{"compound": "BaMgBiH", "space_group": "P4/nmm", "method": "EV93", "calculated band-gap energy [eV]": 0.92}
{"compound": "monoclinic Na3CeSb2S6", "space_group": "C2/m, #12", "method": "DFT-HSE06", "calculated band-gap energy [eV]": 2.42}
{"compound": "Sr2SnS3F2", "space_group": "Pnma", "system": "on the r2SCAN structure", "experimental value": "Sr2SnS3F2 (orthorhombic): band gap = 3.06 eV", "method": "LC-ωPBE", "calculated band-gap energy [eV]": 8.30}
{"compound": "orthorhombic ordered Mg0.2Zn0.8S", "space_group": "Imm2, #44", "method": "r²SCAN+rVV10", "calculated band-gap energy [eV]": 2.90}
{"compound": "hexagonal AgCuGa2O4", "space_group": "P-6m2, #187", "system": "-3.6% isotropic strain within the (0001) plane", "method": "DFT-r2SCAN", "calculated band-gap energy [eV]": 0.62}
{"compound": "RbAgAuCl6", "space_group": "P1", "method": "DFT-HSE06", "calculated band-gap energy [eV]": 1.55}
{"compound": "rhombohedral ZnS", "space_group": "R3m, #160", "system": "same cell size and shape as ZnSe", "experimental value": "unstrained ZnS (phase not stated): band gap = 3.68 eV (bulk, approximate value)", "method": "DSH+SOC", "calculated band-gap energy [eV]": 3.25}
{"compound": "triclinic Rb4Ti2NH2OF15", "space_group": "P1, #1", "method": "GW (G₀W₀@r²SCAN)", "calculated band-gap energy [eV]": 8.05}
{"compound": "4H-SnS2", "space_group": "P63mc, #186", "experimental value": "band gap = 2.22 eV (4-layer polytype, optical absorption)", "method": "DFT-HSE06", "calculated band-gap energy [eV]": 2.15}
{"compound": "rhombohedral CoGaV3Se8", "space_group": "R3m, #160", "method": "DFT-HSE06", "calculated band-gap energy [eV]": 1.26}
{"compound": "orthorhombic ZrAgInAl", "space_group": "Pmmm, #47", "system": "same cell size and shape as ZrZnInAl", "method": "r²SCAN+SOC", "calculated band-gap energy [eV]": 0.00}
{"compound": "triclinic C8H8N18O8", "space_group": "P-1, #2", "system": "-1% isotropic strain within the (001) plane", "method": "N12", "calculated band-gap energy [eV]": 1.69}
{"compound": "trigonal RbSrNpBr6", "space_group": "P-31c, #163", "method": "DFT-HSE06", "calculated band-gap energy [eV]": 3.79}
{"compound": "monoclinic Cs2Tl3F5", "space_group": "C2/m, #12", "method": "DFT-HSE06", "calculated band-gap energy [eV]": 3.52}
{"compound": "Ga5PAs2Sb2", "space_group": "Imm2", "method": "DFT-r2SCAN", "calculated band-gap energy [eV]": 0.49}
{"compound": "trigonal KLiZrCl6", "space_group": "P-31c, #163", "method": "DFT-HSE06", "calculated band-gap energy [eV]": 5.16}
{"compound": "AgCd2InS4", "space_group": "I-42m", "system": "-3% biaxial strain in the (001) plane", "method": "DFT-r2SCAN", "calculated band-gap energy [eV]": 1.14}
{"compound": "monoclinic LiNiO2", "space_group": "C2/m, #12", "experimental value": "LiNiO2 (R-3m): band gap = 0.4 eV (powder)", "method": "DFT-r2SCAN", "calculated band-gap energy [eV]": 0.00}
{"compound": "orthorhombic Cs3AsSe4", "space_group": "Pnma, #62", "method": "DFT-HSE06", "calculated band-gap energy [eV]": 2.46}
{"compound": "orthorhombic MnFe2CoNi", "space_group": "Fmm2, #42", "method": "HSE12s", "calculated band-gap energy [eV]": 0.00}
{"compound": "tetragonal Mg2LaInSi", "space_group": "I4mm, #107", "method": "DFT-HSE06", "calculated band-gap energy [eV]": 0.00}
{"compound": "tetragonal Y6AgIn", "space_group": "I4/mmm, #139", "method": "DFT-r2SCAN", "calculated band-gap energy [eV]": 0.00}
{"compound": "rhombohedral SrCa8Bi6", "space_group": "R-3, #148", "method": "HISS+SOC", "calculated band-gap energy [eV]": 0.87}
{"compound": "NaTl2PSe4", "space_group": "I-42m", "method": "DFT-HSE06", "calculated band-gap energy [eV]": 1.51}